Computed values

Calculations on monoclinic Ag2Zn5Ga5 (space group C2/m) with r2SCAN yield a perceptual lightness L* of 93, a CIE a* of 0.00, a b* coordinate in CIELAB colour space of -1 and a colour coordinate C* (CIELAB) of 1. Calculations on BaZrF6 (space group P21/c) with r2SCAN yield an electron effective mass mn* (density of states) of 6.6 m_e, a Nc at room temperature of 4.2e+20 cm^-3, an energy distance from the lowest conduction band to the next of 0.00 eV, an effective mass of holes of 11 m_e, a mh* (DOS) of 11 m_e and a 300 K effective density of valence-band states NV of 8.6e+20 cm^-3. Calculations on rhombohedral Na3Tl3CaCl8 (space group R-3m) with r2SCAN+rVV10 yield an electron effective mass mn* (density of states) of 0.61 m_e, a Nc at room temperature of 1.2e+19 cm^-3, an energy distance from the lowest conduction band to the next of 0.80 eV, an effective mass of holes of 1.0 m_e, a mh* (DOS) of 1.5 m_e and a 300 K effective density of valence-band states NV of 4.6e+19 cm^-3. With r2SCAN+rVV10, we obtain for trigonal LiTlZrBr6 (space group P-31c) a ΔE_hull of 41 meV per atom, a crystal binding energy relative to isolated atoms of 3.57 eV atom⁻¹, a ρ of 4.50 g cm⁻³ and a formation energy with SOC of -1.456 eV atom⁻¹. With PBEsol, we obtain for monoclinic Mg4CdHgSn2Se8 (space group Pm) (remark: doubtful) a hole eff. mass (directional harmonic avg.) of 0.793 m_e. Calculations on tetragonal Ba2Ag3Ga4Sn (space group P-4m2) with r2SCAN yield a perceptual lightness L* of 79, a CIE a* of 2, a b* coordinate in CIELAB colour space of 3 and a colour coordinate C* (CIELAB) of 3. Calculations on a (001)-oriented surface of monoclinic Ti4NbOs (space group C2/m) with r2SCAN yield a WF of 3.59 eV. Calculations on HfFeNiSi2 (space group I-4m2) (-0.8% uniaxial strain along [001]) with PET-OMat-S (machine-learned potential) (remark: without LO-TO splitting) yield a top zone-centre optical mode of 515 cm-1. Calculations on ScRh2Si2 (space group I4/mmm) with r2SCAN yield an interband contribution to ε2 at 3 eV of 11 and an interband contribution to ε2 at 5 eV of 7.9. Calculations on tetragonal La2IrPdZn (space group P4/nmm) with r2SCAN yield an electric field gradient (EFG) Vzz at palladium nuclei of -5.63 ×10²¹ V/m², a ηQ(Pd) of 0.00, a magnitude of the Pd quadrupole coupling constant of 89.9 MHz, a position of the highest-frequency peak in the palladium NQR spectrum of 27.0 MHz, an electric field gradient (EFG) Vzz at zinc nuclei of -1.16 ×10²¹ V/m² and a ηQ(Zn) of 0.00. Calculations on rhombohedral ZnAl4As4S (space group R3m) (-1.2% biaxial strain in the (0001) plane) with HSE06 yield an electron band mass of 0.33 m_e. With r2SCAN, we obtain for monoclinic ordered Mg0.5Zn1.5Pd (space group C2/m) a reflectance at 450 nm of 55 %, a reflectance at 550 nm of 67 %, a reflectance at 633 nm of 73 % and a reflectance at 650 nm of 74 %. Calculations on tetragonal La2PtAuAl6 (space group P4mm) with r2SCAN yield a superconducting gap Δ of 0.062 meV, a λL of 58 nm, a superconducting coherence length of 1300 nm, a renormalized Sommerfeld coefficient γ0(1 + λep) of 14 mJ/(K² mol of formula units), a density of states at the Fermi level for both spins of 0.43 per eV per atom and a free-carrier plasma frequency of 4.0 eV. With r2SCAN+rVV10, we obtain for triclinic CuGaCOCl4 (space group P-1) a C11 of 42.4 GPa, a C12 of 5.2 GPa, a C13 of 3.9 GPa, a C22 of 21.8 GPa, a C23 of 7.1 GPa and a C33 of 22.6 GPa. Calculations on orthorhombic Y3AlN (space group Cmcm) with r2SCAN yield a closest Y–N contact distance of 2.43 angstrom and a closest Y–Al contact distance of 3.09 angstrom. With r2SCAN, we obtain for SrYAgSeS2 (space group Cmcm) a ΔE_hull of 70 meV per atom, a crystal binding energy relative to isolated atoms of 4.66 eV atom⁻¹ and a ρ of 4.85 g cm⁻³. With r2SCAN, we obtain for w-boron nitride (+2.4% uniaxial strain along [11-20]) a calculated min. direct gap of 8.588 eV. Experimentally, BN (hexagonal (h-BN), P63/mmc) has a smallest direct gap of 6.45 eV (film, doped, 300 K, photocurrent excitation spectroscopy). With r2SCAN with HSE06 band edges, we obtain for Ni2Ge on In2AsP(001) (remark: this method failed a lab check: a barrier's change between two contacts on one III–V crystal; this method failed a lab check: a barrier's change between two nitrides or other such compounds on Si or Ge) an n-SBH of 0.0379 eV and a p-SBH of 0.713 eV. With r2SCAN, we obtain for cubic ScIrCuAl (space group F-43m) a real relative permittivity (n² − k²) at 633 nm of -2.9 and an imaginary dielectric function ε2(633 nm) of 9.7. Calculations on trigonal KNpSnBr6 (space group P-31c) with r2SCAN+rVV10 yield a magnetic moment of 0.44 μ_B/atom. With r2SCAN, we obtain for tetragonal NiPt12Zn3 (space group P4/mmm) a magnetic moment of 0.00 μ_B/atom. Calculations on trigonal Sn3S2Se4 (space group P-3m1) with rVV10 yield a lowest Γ-point phonon frequency excluding acoustic modes (imaginary reported as negative) of 20.80 cm-1. Calculations on a film of Cu3Au(111) on Ta2C(01−12) with r2SCAN+rVV10 yield a work of separation of 3.60 J/m^2, an effective work of adhesion min(W_sep, 2γ_metal) of 3.26 J/m^2, an angle of contact of 0 ° and an equilibrium interface separation deq of 1.79 angstrom. With r2SCAN, we obtain for Er3CuSnS7 (space group P63) (remark: 4f levels left out) a ΔE_hull of 31 meV per atom, a ρ of 6.02 g cm⁻³ and a formation energy with SOC of -1.639 eV atom⁻¹.